PET-OMat-S (machine-learned potential) gives Sn2TiGa3N2 [P3m1, #156] a volume of 20.9 Å³ per atom.

r2SCAN+D3(BJ) predicts that Bi3SbS4F4 [Pm, #6] has a volume of 18.7 Å³ per atom.

HSE06 hybrid DFT gives ZnYAsO [P4/nmm, #129] a volume of 17.3 Å³ per atom.

r2SCAN meta-GGA predicts that CdNd [Pm-3m, #221] has a volume of 28.3 Å³ per atom.

r2SCAN meta-GGA gives pyrochlore lutetium titanate (P = 1.5 GPa) a volume of 11.3 Å³ per atom.

r2SCAN meta-GGA predicts that Ge3As2P [C2/m, #12] has a volume of 24.1 Å³ per atom.

PET-OMat-S (machine-learned potential) gives Co3Si [Cmcm, #63] a volume of 10.7 Å³ per atom.

HSE06 hybrid DFT gives TiGeO4 [I-4m2, #119] (under biaxial strain of -3.6% in the (110) plane) a volume of 10.5 Å³ per atom.

r2SCAN meta-GGA predicts that RbCsCl2F2 [I4mm, #107] has a volume of 26.9 Å³ per atom.

PET-OMAD-S (machine-learned potential) gives HgCu2GeSeS2Te [Cm, #8] a volume of 22.2 Å³ per atom.

GFN1-xTB (tight binding) gives rock-salt GaN [Fm-3m] a volume of 11.0 Å³ per atom. When GaN (P63mc) is measured, the volume is 11.52 Å³/atom (diffraction).

rVV10 gives C22H12N2O2S [P-1, #2] (P = 1 GPa) a volume of 9.3 Å³ per atom. In the lab, C22H12N2O2S (P-1) at ambient pressure shows a volume of 10.21 Å³/atom (173 K, diffraction).

r2SCAN meta-GGA gives MgBeSe2 [Pna21] a volume of 21.4 Å³ per atom.

r2SCAN meta-GGA predicts that Ni14FeMo [P4/mmm, #123] has a volume of 10.9 Å³ per atom.

PBE0 gives LiNbO3-type ZnGeO3 [R3c] a volume of 9.5 Å³ per atom.

HSEsol predicts that ZnHg3Se4 [I-42m, #121] has a volume of 26.7 Å³ per atom.